According to r²SCAN, La2Be2GeO7 (P-421m) has a volume of 12.2 Å³ per atom. Experimentally, La2Be2GeO7 (P-421m) has a volume of 12.26 Å³/atom (diffraction).
At the PBEsol level, Mn6SiGeC2 (I-42m) (remark: doubtful) shows a volume of 10.4 Å³ per atom.